Compound; Space group; Theory; Result; experiment
vanadium carbide V₂C; P-3m1, #164; r2SCAN with the coupling to phonons; electronic heat capacity coefficient calculated with r2SCAN, after any correction for spin-orbit interaction 2.69 mJ/(mol K²); VC0.5 (alloy, orthorhombic, Pbcn): Sommerfeld coefficient = 2.27 mJ/(mol K²)
BaPtSi3; I4mm; Eliashberg theory (on r2SCAN's linear response, with PBEsol's spin-orbit correction); "electronic heat capacity coefficient calculated with r2SCAN, after any correction for spin-orbit interaction 6.00 mJ/(mol K²); Tc (anisotropic Eliashberg, r2SCAN, any SOC correction included) 2.3 K; λ 0.53; superconducting critical temperature Tc from the isotropic Eliashberg equations 2.0 K; relative spread of the superconducting gap over the Fermi surface (r2SCAN, with any SOC correction) 46 %; London magnetic penetration depth of the defect-free crystal (r2SCAN plus any SOC correction) 55 nm"; Sommerfeld coefficient = 5.7 mJ/(mol K²) (BaNiSn3 type, heat capacity), electron–phonon coupling constant = 0.5 (BaNiSn3 type, by McMillan's formula, assuming mu* = 0.13), superconducting temperature = 2.25 K (BaNiSn3 type)
Al; -; r2SCAN with the coupling to phonons; electronic heat capacity coefficient calculated with r2SCAN, after any correction for spin-orbit interaction 1.23 mJ/(mol K²); Sommerfeld coefficient = 1.35 mJ/(mol K²) (face-centered cubic)
IrTe2; P-3m1; Eliashberg theory (on r2SCAN's linear response, with PBEsol's spin-orbit correction); "electronic heat capacity coefficient calculated with r2SCAN, after any correction for spin-orbit interaction 8.21 mJ/(mol K²); Tc (anisotropic Eliashberg, r2SCAN, any SOC correction included) 4.3 K; λ 0.82; Tc from the isotropic Eliashberg equations using r2SCAN with any SOC correction applied 4.2 K; relative spread of the superconducting gap over the Fermi surface (r2SCAN, with any SOC correction) 25 %; London magnetic penetration depth of the defect-free crystal (r2SCAN plus any SOC correction) 63 nm"; IrTe2 (C2/m): Sommerfeld coefficient = 1.8 mJ/(mol K²) (at low temperatures, from the heat capacity, on a polycrystal)